First ionisation energy
- niobium: 652 kJ/mol
- molybdenum: 684 kJ/mol